Task: give the experimental result for YbPtSn (Fe2P type, P-62m, 9 atoms per cell).
Answer: volume of the conventional unit cell 184 Å³

Q: What volume of the conventional unit cell has been measured for SnH14C6N8Cl2 (P21/c, 62 atoms per cell, 293 K, diffraction)?
A: 698 Å³.

Task: give the experimental result for Mn2Sc (MgZn2 type (C14), P63/mmc, 12 atoms per cell).
Answer: volume of the conventional unit cell 180 Å³

Task: give the experimental result for LiMgAs (cubic MgAgAs type (C1b, half-Heusler), F-43m, Z = 4, 300 K, neutron powder diffraction).
Answer: volume of the conventional unit cell 236 Å³

Q: What volume of the conventional unit cell has been measured for Al2RhC4Cl7O4 (P-1, Z = 2, diffraction)?
A: 857 Å³.

Task: give the experimental result for MgHg (B2, Pm-3m, 2 atoms per cell).
Answer: volume of the conventional unit cell 41 Å³

Q: What volume of the conventional unit cell has been measured for B2Pb6SO12 (Pnma, Z = 4, diffraction)?
A: 1350 Å³.

Q: What volume of the conventional unit cell has been measured for LiH2C2O3 (P21/c, 64 atoms per cell, 120 K, diffraction)?
A: 567 Å³.